{"compound": "(NO)(SO2)(BF4)", "space_group": "P1", "method": "rev-vdW-DF2", "theoretical band gap [eV]": 1.9}
{"compound": "rhombohedral ZnIn2S4", "space_group": "R3m", "system": "+1% biaxial strain in the (0001) plane", "expt.": "unstrained ZnIn2S4 (R3m): band gap = 2.99 eV (single crystal, 91 K, optical absorption)", "method": "HSE06+D3", "theoretical band gap [eV]": 1.2}
{"compound": "Li4CrTi3S8", "space_group": "Cm", "method": "HSE06", "theoretical band gap [eV]": 1.3}
{"compound": "tetragonal Bi2Ti (101) surface", "space_group": "I4/mcm", "system": "6.7 Å thin film", "method": "HSE06", "theoretical band gap [eV]": 0.0}
{"compound": "NbW", "system": "(111) film, about 7 Å thick, with Mo for the outermost Nb", "method": "HSE06", "theoretical band gap [eV]": 0.0}
{"compound": "triclinic CoMn2N4Ru", "space_group": "P1", "method": "HSE06", "theoretical band gap [eV]": 0.0}
{"compound": "monoclinic Cu3F12Rb2Y", "space_group": "C2", "method": "HSE06", "theoretical band gap [eV]": 1.7}
{"compound": "hexagonal Al5O8", "space_group": "P63mc", "method": "r²SCAN", "theoretical band gap [eV]": 0.0}
{"compound": "monoclinic Al2Li2S3Se", "space_group": "C2", "method": "r²SCAN", "theoretical band gap [eV]": 3.8}
{"compound": "rhombohedral C2N2Nb3V", "space_group": "R-3m", "method": "PBEsol", "theoretical band gap [eV]": 0.0}
{"compound": "Ni3Si", "space_group": "Pm-3m", "system": "+6.75% shear strain between [110] and [001]", "expt.": "unstrained Ni3Si (Pm-3m): band gap = 0 eV (metallic, no gap)", "method": "HSE06", "theoretical band gap [eV]": 0.0}
{"compound": "anatase-type tin(IV) oxide", "expt.": "SnO2 (P42/mnm): band gap = 3.6 eV (300 K, optical)", "method": "r2SCAN50", "theoretical band gap [eV]": 7.0}
{"compound": "orthorhombic Ba5PtSb2", "space_group": "Pnma", "method": "HSE06", "theoretical band gap [eV]": 0.0}
{"compound": "tetragonal GeNi5Si", "space_group": "P4/mmm", "method": "r²SCAN", "theoretical band gap [eV]": 0.0}
{"compound": "Sr3Ga2O6", "space_group": "I4/mmm", "method": "HSE06", "theoretical band gap [eV]": 2.9}
{"compound": "LaPSe4", "space_group": "P21/m", "method": "HSE06", "theoretical band gap [eV]": 2.1}
{"compound": "Au2InGaO4", "space_group": "Pmma", "method": "TASK", "theoretical band gap [eV]": 0.7}
{"compound": "CaPd4Ge2", "space_group": "P42/mnm", "system": "(001) surface, 3.9 Å film", "method": "PBEsol", "theoretical band gap [eV]": 0.0}
{"compound": "CoFeAlO4", "space_group": "P4122", "method": "r2SCAN+U", "theoretical band gap [eV]": 1.7}
{"compound": "orthorhombic CrPdPt4", "space_group": "Pmmm", "method": "r²SCAN", "theoretical band gap [eV]": 0.0}
{"compound": "tetragonal B2NP (100) surface", "space_group": "P-4m2", "system": "7.2 Å thin film", "method": "HSE06", "theoretical band gap [eV]": 0.9}
{"compound": "tetragonal Ba3Gd2O7", "space_group": "I4/mmm", "method": "HSE06", "theoretical band gap [eV]": 0.0}
{"compound": "Eu(BF4)Cl", "space_group": "Pmn21", "method": "HSE06", "theoretical band gap [eV]": 4.8}
{"compound": "tetragonal AuRh3Sc4", "space_group": "P4/mmm", "method": "r²SCAN", "theoretical band gap [eV]": 0.0}
{"compound": "monoclinic B2Ba2MnO6", "space_group": "C2/m", "system": "collinear AFM, moments changing sign from one (001) plane to the next", "method": "PBEsol", "theoretical band gap [eV]": 1.9}
{"compound": "tetragonal KLiSe", "space_group": "P4/nmm", "method": "HSE06", "theoretical band gap [eV]": 3.5}
{"compound": "orthorhombic O4SeSiTb2", "space_group": "Pbcm", "method": "HSE06", "remark": "4f levels left out", "theoretical band gap [eV]": 3.7}
{"compound": "monoclinic BrI2Nd", "space_group": "C2/m", "method": "HSE06", "remark": "4f levels left out", "theoretical band gap [eV]": 3.5}
{"compound": "orthorhombic LiZn(CO3)(OH)", "space_group": "Pmn21", "method": "r²SCAN", "theoretical band gap [eV]": 4.5}
{"compound": "tetragonal AgInSn2 (110) surface", "space_group": "P4/mmm", "system": "4.7 Å thin film", "method": "HSE06", "theoretical band gap [eV]": 0.0}
{"compound": "orthorhombic NiReS4", "space_group": "Cmmm", "method": "PBEsol+DMFT", "theoretical band gap [eV]": 0.0}
{"compound": "rhombohedral HgS4Te2Zn5", "space_group": "R3", "system": "+3% shear, axes [11-20] and [0001]", "method": "SCAN0", "theoretical band gap [eV]": 2.3}